First-principles data

* Ba1 P4 Te2 (space group Pnma): r²SCAN+rVV10 B0 35 GPa
* Cs3IO5 (space group Cmcm): DFT-r2SCAN B0 29 GPa
* Al6 O12 Te1 (space group R-3): HSEsol B0 246 GPa
* zinc blende cuprous chloride (space group F-43m): BLYP B0 40 GPa [measured: bulk modulus = 38.1 GPa (powder, high-pressure neutron diffraction)]
* Ca4ZnAl (space group P4/mmm): DFT-PBEsol B0 27 GPa
* AgSnF5·H2O (space group Pc): DFT-r2SCAN B0 20 GPa
* tetrafluoromethane (space group C2/c): r²SCAN+rVV10 B0 10 GPa
* SrBi2HfO6 (space group R3): DFT-PBEsol B0 91 GPa
* In1 Ir1 O6 Sc1 (space group P-31c): DFT-r2SCAN B0 167 GPa
* C1 Ca1 N1 Zn1 (space group P4/nmm): DFT-PBEsol B0 109 GPa
* B2 LuAu: DFT-r2SCAN B0 107 GPa
* Ga1 Ni2 Sb1 Zr2 (space group I-42d): r²SCAN+rVV10 B0 140 GPa
* B1 La1 Mn2 Si2 (space group P4/mmm): DFT-r2SCAN B0 110 GPa
* Al1 Hf2 Mn3 (space group P63/mmc): DFT-r2SCAN B0 97 GPa
* Ge1 Li1 N4 V1 Zn1 (space group I-4): r²SCAN+rVV10 B0 149 GPa
* Ti2Ta2WN6 (space group C2/m): DFT-PBEsol B0 306 GPa
* Co3 Ni3 Pt1 (space group P63/m): EAM (force field) B0 192 GPa
* Nb1 P2 Y1 (space group R-3m): DFT-PBEsol B0 133 GPa
* titanium mononitride: PET-OMAD, Reuss's bound at 300 K, on a structure that the potential relaxed and DFT didn't B0 264 GPa [measured: bulk modulus = 318 GPa (rock-salt)]
* In5N2P2Sb (space group I-4m2): PET-OMat-S (machine-learned potential) B0 67 GPa
* TlYS2 (space group R-3m): r²SCAN+rVV10 B0 53 GPa
* Cu3 Rh4 Sb1 (space group I4/mmm): DFT-r2SCAN B0 207 GPa
* α-niobium(IV) oxide (space group I41/a): DFT-r2SCAN B0 237 GPa [measured: bulk modulus = 235 GPa]
* YIr2P (space group I41/amd): DFT-r2SCAN B0 199 GPa
* Co2 Pd13 Th5 (space group C2/m): DFT-r2SCAN B0 149 GPa
* Ag4 C2 O5 S1 (space group Pm): DFT-PBEsol B0 50 GPa
* Cs1 In1 O2 (space group R-3m): DFT-PBEsol B0 93 GPa
* Mg2 S4 Sn1 (space group P4122): DFT-r2SCAN B0 68 GPa
* C2 S1 Ta4 Zn1 (space group P-6m2): DFT-PBEsol B0 205 GPa
* Co1 Cu1 Ni1 (space group P4/nmm): EAM (force field) B0 147 GPa
* In1 La1 Se3 Zn1 (space group P21/m): DFT-HSE06 B0 20 GPa
* Hf2NiAl3 (space group R-3m): DFT-r2SCAN B0 140 GPa